Calculated properties

MACE-MPA-0 (machine-learned potential) gives ScNbAl4 (F-43m, cubic) a cell volume per atom of 17 Å³ per atom. vdW-DF2 gives MgCoGe (P4/nmm) a cell volume per atom of 17 Å³ per atom. r2SCAN+U predicts that Zn2CrO4 (Fd-3m, cubic) has a cell volume per atom of 10 Å³ per atom. r2SCAN+rVV10 predicts that Cs2InAlCl6 (Fm-3m) has a cell volume per atom of 30 Å³ per atom. DFT-PBEsol gives AlVO4 (C2/m) a cell volume per atom of 11 Å³ per atom. rVV10 gives SnCl3Br (Pmn21) (at 1.5 GPa) a cell volume per atom of 28 Å³ per atom. DFT (r2SCAN) predicts that Zr7PS12 (R-3) has a cell volume per atom of 23 Å³ per atom. PET-OMAD-S (machine-learned potential) predicts that Lu2AuCuGe2 (P3m1, trigonal) has a cell volume per atom of 18 Å³ per atom. DFT (LDA) gives BiAlTe3 (P2_1/m, monoclinic) a cell volume per atom of 35 Å³ per atom. DFT (r2SCAN) predicts that CoPt2Zn (Cmmm, orthorhombic) has a cell volume per atom of 14 Å³ per atom. r2SCAN+rVV10 gives KAl3SnP4 (P3m1, trigonal) a cell volume per atom of 23 Å³ per atom. r2SCAN+rVV10 gives GST-124 (GeSb2Te4) (R3m, rhombohedral) a cell volume per atom of 31 Å³ per atom. DFT (r2SCAN) gives BaGa2Se2Te2 (Cccm) a cell volume per atom of 33 Å³ per atom. r2SCAN+rVV10 predicts that C5H10ClNO (P212121) has a cell volume per atom of 9 Å³ per atom. In experiments on it, the volume is 9.62 Å³/atom (200 K, diffraction). AM05 gives HfRe (Pm-3m, cubic) a cell volume per atom of 17 Å³ per atom. PET-MAD-S 1.6 (machine-learned potential) gives Ba2SrMg (P4/mmm, tetragonal) a cell volume per atom of 52 Å³ per atom.